Simulation summary

Pb<sub>4</sub>Pd<sub>4</sub>CoZr<sub>4</sub> in P-43m, No. 215 | r2SCAN | shear modulus 48 GPa | modulus of elasticity 128 GPa
PtHfGe in Pnma, No. 62 | r2SCAN+D4 | shear modulus 89 GPa | modulus of elasticity 232 GPa
Pb<sub>3</sub>La<sub>5</sub>As in P6<sub>3</sub>/mcm, No. 193 | r2SCAN | shear modulus 28.8 GPa | modulus of elasticity 72.8 GPa | Poisson ratio (ν) 0.26 | crystal density 7.68 g cm⁻³ | bulk modulus −V(∂P/∂V) 49.4 GPa | universal anisotropy index A^U 0.44
Hf<sub>6</sub>O in R-3, No. 148 | r2SCAN | shear modulus 78.0 GPa | modulus of elasticity 196 GPa | Poisson ratio (ν) 0.26 | crystal density 13.3 g cm⁻³ | bulk modulus −V(∂P/∂V) 135 GPa | universal anisotropy index A^U 0.12
SmCo2P2 in I4/mmm | r2SCAN | shear modulus 104 GPa | modulus of elasticity 251 GPa | Poisson ratio (ν) 0.20 | crystal density 7.70 g cm⁻³ | bulk modulus −V(∂P/∂V) 139 GPa | universal anisotropy index A^U 0.40
Zn<sub>2</sub>SiO<sub>4</sub> phase IV | r2SCAN | shear modulus 45.3 GPa | modulus of elasticity 121 GPa | Poisson ratio (ν) 0.33 | crystal density 4.59 g cm⁻³ | bulk modulus −V(∂P/∂V) 119 GPa | universal anisotropy index A^U 0.36; vs experimental value: Zn2SiO4 (willemite, R-3): density = 3.9 g/cm³
NiMoP<sub>2</sub> in P6<sub>3</sub>/mmc, No. 194 | r2SCAN | shear modulus 117 GPa | modulus of elasticity 293 GPa | Poisson ratio (ν) 0.26 | crystal density 6.72 g cm⁻³ | bulk modulus −V(∂P/∂V) 199 GPa | universal anisotropy index A^U 0.24
Tc<sub>2</sub>Ti<sub>2</sub>SrBa<sub>3</sub>O<sub>12</sub> in Pn-3m, No. 224 | r2SCAN | shear modulus 110 GPa | modulus of elasticity 275 GPa
GaGe<sub>2</sub>Bi in I-42d, No. 122 | r2SCAN+rVV10 | shear modulus 31.1 GPa | modulus of elasticity 78.6 GPa | Poisson ratio (ν) 0.26 | crystal density 6.49 g cm⁻³ | bulk modulus −V(∂P/∂V) 55.1 GPa | universal anisotropy index A^U 0.39
Cu<sub>8</sub>Rh in I4/mmm, No. 139 | r2SCAN | shear modulus 55 GPa | modulus of elasticity 151 GPa
PtNiSr<sub>2</sub> in R3m, No. 160 | r2SCAN+rVV10 | shear modulus 13.9 GPa | modulus of elasticity 36.4 GPa | Poisson ratio (ν) 0.31 | crystal density 5.87 g cm⁻³ | bulk modulus −V(∂P/∂V) 28.7 GPa | universal anisotropy index A^U 5.3
PtTl2 in I4/mcm | r2SCAN | shear modulus 22.3 GPa | modulus of elasticity 60.8 GPa | Poisson ratio (ν) 0.36 | crystal density 14.8 g cm⁻³ | bulk modulus −V(∂P/∂V) 74.2 GPa | universal anisotropy index A^U 0.65
MgMnPd in P4/mmm | r2SCAN | shear modulus 36 GPa | modulus of elasticity 94 GPa
MgZn2Br6·6H2O in Immm | r2SCAN+rVV10 | shear modulus 3.1 GPa | modulus of elasticity 8.9 GPa | Poisson ratio (ν) 0.42 | crystal density 3.02 g cm⁻³ | bulk modulus −V(∂P/∂V) 18.3 GPa | universal anisotropy index A^U 5.1
Rh<sub>2</sub>Y in Fd-3m, No. 227 | r2SCAN | shear modulus 67 GPa | modulus of elasticity 176 GPa
AlF3 in P4/mbm | r2SCAN | shear modulus 76.3 GPa | modulus of elasticity 189 GPa | Poisson ratio (ν) 0.24 | crystal density 2.94 g cm⁻³ | bulk modulus −V(∂P/∂V) 119 GPa | universal anisotropy index A^U 0.61; vs experimental value: AlF3 (R-3c): density = 3.197 g/cm³ (293 K), bulk modulus = 53.06 GPa (powder, 295 K, diamond-anvil X-ray diffraction)